Q: What does DFT (PBEsol) give for Fr4CaP2 (francium calcium phosphide) [#166]?
A: The elastic constant C33 is 27.37 GPa, the elastic constant C44 is 3.27 GPa, the Poisson's ratio (Hill average) is 0.348, the longitudinal speed of sound in a polycrystal is 1.881 km/s, the transverse speed of sound in a polycrystal is 0.908 km/s and the elastic Debye temperature is 82.53 K.

Task: estimate the DFT (PBEsol) result for TiNb2WC4 (titanium niobium tungsten carbide) [#160].
Answer: elastic constant C33 554.9 GPa, elastic constant C44 246.7 GPa, Poisson's ratio (Hill average) 0.227, longitudinal speed of sound in a polycrystal 8.156 km/s, transverse speed of sound in a polycrystal 4.849 km/s and elastic Debye temperature 729.3 K

Task: estimate the DFT (PBEsol) result for Hf6NiGa2 [P-62m].
Answer: elastic constant C33 197.7 GPa, elastic constant C44 75.22 GPa, Poisson's ratio (Hill average) 0.281, longitudinal speed of sound in a polycrystal 4.171 km/s, transverse speed of sound in a polycrystal 2.304 km/s and elastic Debye temperature 288.1 K

Task: estimate the DFT (PBEsol) result for TiAgAl intermetallic [#194].
Answer: elastic constant C33 176.6 GPa, elastic constant C44 51.06 GPa, Poisson's ratio (Hill average) 0.290, longitudinal speed of sound in a polycrystal 5.683 km/s, transverse speed of sound in a polycrystal 3.089 km/s and elastic Debye temperature 405.9 K

Q: What does DFT (PBEsol) give for Ba4NiZn intermetallic [#123]?
A: The elastic constant C33 is 25.74 GPa, the elastic constant C44 is 6.51 GPa, the Poisson's ratio (Hill average) is 0.267, the longitudinal speed of sound in a polycrystal is 2.440 km/s, the transverse speed of sound in a polycrystal is 1.377 km/s and the elastic Debye temperature is 136.9 K.

Task: estimate the DFT (PBEsol) result for TaAlN [P4/nmm].
Answer: elastic constant C33 130.2 GPa, elastic constant C44 24.46 GPa and Poisson's ratio (Hill average) 0.310

Task: estimate the DFT (r2SCAN) result for ordered FeGe0.5Si0.5 [#123].
Answer: elastic constant C33 402.6 GPa, elastic constant C44 49.80 GPa, Poisson's ratio (Hill average) 0.348, longitudinal speed of sound in a polycrystal 6.468 km/s, transverse speed of sound in a polycrystal 3.124 km/s and elastic Debye temperature 471.3 K

Task: estimate the DFT (PBEsol) result for Ni5GaP [P4/mmm] (on the lattice of Pd5GaP).
Answer: elastic constant C33 79.21 GPa, elastic constant C44 32.31 GPa, Poisson's ratio (Hill average) 0.144, longitudinal speed of sound in a polycrystal 3.655 km/s, transverse speed of sound in a polycrystal 2.358 km/s and elastic Debye temperature 316.3 K

Experiment gives BaMoO4 (I41/a) a Debye temperature of 295 K (calorimetric, relaxation calorimetry at very low temperatures).
Task: estimate the DFT (r2SCAN) result for scheelite-type BaMoO4 [I41/a].
Answer: elastic constant C33 86.84 GPa, elastic constant C44 28.73 GPa, Poisson's ratio (Hill average) 0.322, longitudinal speed of sound in a polycrystal 4.476 km/s, transverse speed of sound in a polycrystal 2.294 km/s and elastic Debye temperature 299.0 K

Task: estimate the BLYP result for HfB2O5 [#14].
Answer: elastic constant C33 407 GPa, elastic constant C44 140 GPa and elastic constant C66 111 GPa

In experiments on KTaO3 (Pm-3m), the C44 is 109 GPa (at room temperature).
Task: estimate the r²SCAN+D3 result for cubic KTaO3.
Answer: elastic constant C33 473 GPa, elastic constant C44 108 GPa and elastic constant C66 108 GPa

Q: What does rVV10 give for hexagonal MgB2?
A: The elastic constant C33 is 265 GPa, the elastic constant C44 is 66.2 GPa and the elastic constant C66 is 182 GPa.

Task: estimate the vdW-DF2 result for WB4 (tungsten boride) [#194].
Answer: elastic constant C33 891 GPa, elastic constant C44 104 GPa and elastic constant C66 202 GPa

Q: What does DFT (PBEsol) give for Rb2AuI (rubidium gold iodide) [#166]?
A: The elastic constant C33 is 14.37 GPa, the elastic constant C44 is 9.02 GPa, the Poisson's ratio (Hill average) is 0.299, the longitudinal speed of sound in a polycrystal is 1.963 km/s, the transverse speed of sound in a polycrystal is 1.052 km/s and the elastic Debye temperature is 98.58 K.

Q: What does HSEsol give for CoP3 skutterudite?
A: The elastic constant C33 is 372 GPa, the elastic constant C44 is 133 GPa and the elastic constant C66 is 133 GPa.

Q: What does revPBE give for AlB2-type VB2?
A: The elastic constant C33 is 469 GPa, the elastic constant C44 is 216 GPa and the elastic constant C66 is 274 GPa.